{"formula": "AuCuSn", "sg": "I4/mmm", "xc": "r2SCAN", "volume per atom [A^3/atom]": 18.1}
{"formula": "Cu₃Ga₃Se₂Te₄", "sg": "C2", "xc": "r²SCAN+rVV10", "volume per atom [A^3/atom]": 25.1}
{"formula": "rock-salt LaTe", "sg": "Fm3̄m", "xc": "PBEsol", "volume per atom [A^3/atom]": 32.6, "measured": "volume 33.22 Å³/atom (diffraction)"}
{"formula": "AlGa₂InSb₄", "sg": "I4̄2m", "xc": "r2SCAN", "volume per atom [A^3/atom]": 30.5}
{"formula": "AgCdNaSiTe₄", "sg": "I4̄", "xc": "PBEsol", "volume per atom [A^3/atom]": 32.3}
{"formula": "PaS₄Sn", "sg": "C2/m", "xc": "r²SCAN+rVV10", "volume per atom [A^3/atom]": 25.9}
{"formula": "ClHOSr", "sg": "P6₃mc", "xc": "r2SCAN", "volume per atom [A^3/atom]": 18.6}
{"formula": "Rb3Au7", "sg": "Cmmm", "xc": "r2SCAN", "volume per atom [A^3/atom]": 27.5, "measured": "volume 26.86 Å³/atom (diffraction)"}
{"formula": "CsLa₂LiS₄", "sg": "Cmcm", "xc": "r²SCAN+rVV10", "volume per atom [A^3/atom]": 27.8}
{"formula": "Ge₂PbSi", "sg": "Pmm2", "xc": "HSE06", "volume per atom [A^3/atom]": 26.1}
{"formula": "MnSnGeO6", "sg": "Pna21", "xc": "r²SCAN+U", "volume per atom [A^3/atom]": 10.0}
{"formula": "Ce₂Cu₄LaSi₄", "sg": "Immm", "xc": "r2SCAN", "volume per atom [A^3/atom]": 18.9}